First-principles data

SrScHf$_{2}$N$_{4}$ (No. 12); r2SCAN; B$_{0}$ 188 GPa
In$_{3}$GaSe$_{2}$S$_{2}$ (No. 8); LDA; B$_{0}$ 37 GPa
IrCoNi$_{2}$Al$_{4}$ (No. 69); PET-OMat-S (machine-learned potential); B$_{0}$ 174 GPa
MgMn$_{8}$Si$_{10}$O$_{30}$ (No. 1); r2SCAN; B$_{0}$ 104 GPa
Sc$_{2}$Si (No. 189); r2SCAN; B$_{0}$ 86 GPa
olivine-type Mg$_{2}$SiS$_{4}$; r2SCAN; B$_{0}$ 60 GPa
TiRuF$_{6}$ (No. 148); r²SCAN+U; B$_{0}$ 23 GPa
AgInSiS$_{4}$ (No. 82); r2SCAN; B$_{0}$ 38 GPa
Li3FeCr2O6 (C2/m); r²SCAN+U; B$_{0}$ 136 GPa
La$_{3}$Ru$_{2}$Ga$_{3}$ (No. 12); PET-OMat-S (machine-learned potential); B$_{0}$ 62 GPa
Th3P4-type La$_{3}$S$_{4}$; r²SCAN+D3; B$_{0}$ 83 GPa [measured: bulk modulus 71.3 GPa (experimental value quoted in Table 1)]
RbAg$_{3}$Te$_{2}$ (No. 12); MACE-MPA-0 (machine-learned potential); B$_{0}$ 12 GPa
Ba$_{5}$SeS$_{4}$ (No. 71); r²SCAN+rVV10; B$_{0}$ 45 GPa
Sc3Ir5Si2 (P4/mbm); r²SCAN+rVV10; B$_{0}$ 210 GPa
CoNi$_{5}$In$_{2}$ (No. 139); SevenNet-l3i5 (machine-learned potential); B$_{0}$ 156 GPa
beta-Ca(BH$_{4}$)$_{2}$ (No. 84); r2SCAN; B$_{0}$ 20 GPa
La$_{4}$N$_{3}$S (No. 166); r2SCAN; B$_{0}$ 113 GPa
Ba$_{2}$CaS$_{3}$ (No. 164), at the lattice parameters of Ba$_{2}$SrS$_{3}$; PET-OMAD-S (machine-learned potential); B$_{0}$ 38 GPa
AlB2-type VB2 (P6/mmm); LAK; B$_{0}$ 297 GPa [measured: bulk modulus 322 GPa]
MnCoAl$_{2}$ (No. 123); r2SCAN; B$_{0}$ 119 GPa
AlWO$_{4}$ (No. 12); r²SCAN+U; B$_{0}$ 265 GPa
La$_{4}$Pd$_{12}$Cu (No. 229); r2SCAN; B$_{0}$ 121 GPa
C$_{6}$H$_{4}$Ag$_{2}$N$_{4}$ (No. 14); r²SCAN+rVV10; B$_{0}$ 45 GPa
Ca3MgTe4 (R-3m); r2SCAN; B$_{0}$ 42 GPa